Simulation summary

Task: estimate the r2SCAN result for iron-cobalt-phosphorus glass (52 at.% Fe, 23 at.% Co and 25 at.% P) (remark: a learned potential made the glass).
Answer: S$_{vib}$(300 K) 3.32 k_B per atom and zero-point energy 41.5 meV per atom

Q: What does r²SCAN+rVV10 give for GdSI (space group Pmmn)?
A: The C$_v$(50 K) is 32.7 J/(mol K), the C$_v$(100 K) is 53.4 J/(mol K), the C$_v$(200 K) is 67.5 J/(mol K), the C$_v$(298 K) is 71.4 J/(mol K), the C$_v$(600 K) is 73.8 J/(mol K) and the C$_v$(1000 K) is 74.4 J/(mol K).

Task: estimate the r2SCAN result for triclinic Mo$_2$ULi$_2$O$_{10}$ (space group P$\bar{1}$).
Answer: vibrational entropy at 50 K 39 J/(mol K), vibrational entropy at 100 K 106 J/(mol K), vibrational entropy at 200 K 236 J/(mol K), vibrational entropy at 298 K 339 J/(mol K), vibrational entropy at 600 K 560 J/(mol K) and vibrational entropy at 1000 K 740 J/(mol K)
In experiments on it, the standard entropy is 340 J/(mol K) (powder, 298.15 K, adiabatic calorimetry).

Q: What does r2SCAN give for cubic CuBa$_4$Sb$_3$O$_{12}$ (space group Im$\bar{3}$m)?
A: The vibrational entropy at 50 K is 44 J/(mol K), the vibrational entropy at 100 K is 150 J/(mol K), the vibrational entropy at 200 K is 350 J/(mol K), the vibrational entropy at 298 K is 506 J/(mol K), the vibrational entropy at 600 K is 822 J/(mol K) and the vibrational entropy at 1000 K is 1068 J/(mol K).